crystal  space group  case  method  remark  calculated electronic band gap [eV]  experimental value
InVO4  I41/a  -  PBEsol  -  1.63  -
rhombohedral Nb3AsP6O24  R3  -  HSE06  -  3.17  -
ErMo2SbO9  C2/c  -  HSE06  4f levels left out  4.21  -
cubic K2SiH6  Fm-3m  -  r2SCAN  -  2.53  -
Na2N3Br  P4/mbm  -  HSE06  -  4.24  -
tetragonal Zr2Si  I4/mcm  -  rMS-RPBEl  -  0.00  band gap = 0 eV (tetragonal, metallic, no gap)
Sc5RhPd4  P4/mmm  -  r2SCAN  -  0.00  -
orthorhombic Hf2GdRbO6  Cmc21  -  r2SCAN  -  4.42  -
monoclinic VCo2Te6  C2/m  -  HSE06  -  0.00  -
Ba3SrMg2As4  Cm  -  r2SCAN  -  1.28  -
monoclinic Zn2SO  Pm  -  DSH  -  2.80  ZnO0.5S0.5 (alloy): band gap = 2.6 eV (films by pulsed laser deposition and ALD)
Sc6WO12  R-3  -  HSE06  -  4.73  -
Cs2KRhI6  Fm-3m  -  HSE06  -  1.93  -
trigonal RuSrTeO6  P-31c  -  SCAN0  -  3.27  -
orthorhombic CuNb4  Fmmm  -  r2SCAN  -  0.00  -
tetragonal Al2Ir2MnTi2Mg  P-4m2  -  r2SCAN  -  0.00  -
GaCsS2-mC16  C2/c  -  HSE06  -  4.30  -
CePdGa6  P4/mmm  -  r2SCAN  -  0.00  -
beta-MgMoO4  C2/m  -  r2SCAN  -  4.11  band gap = 4.97 eV (single crystal, optical absorption edge)
rhombohedral SnPbTeSe  R3m  -  HSE06+D3  -  0.34  -
Al9As8N  P1  -  HSE06  -  1.66  -
tetragonal ZnCu2Sr2O2S2  I4/mmm  -  HSE06  -  2.27  band gap = 2.7 eV
monoclinic Cr5Mn3O16  Cm  -  HSE06  -  1.01  -
CsBiMgI6  P312  -  HSE06  -  3.65  -
orthorhombic IrTiO4  Pmmm  -  HSE06  -  0.00  -
tetragonal Bi4Ag3CaBa2  P-4m2  -  r2SCAN+rVV10  -  0.00  -
Ca4Zn  I4/m  -  optB88-vdW  -  0.00  -
hexagonal CuAuSr2As2  P-6m2  -  r2SCAN  -  0.00  -
MnPtZn  Imm2  -  r2SCAN  -  0.00  -
rhombohedral GaInO3  R3c  -0.75% biaxial strain in the (0001) plane  HSE06  -  3.52  unstrained GaInO3 (β-Ga2O3 type, C2/m): band gap = 3.3 eV (approximate)
trigonal Zn2BeSeTe2  P3m1  -  LDA  -  0.70  -
monoclinic SbTe5  P2/m  +3% biaxial strain in the (001) plane, other dimensions held  optB86b-vdW  -  0.00  -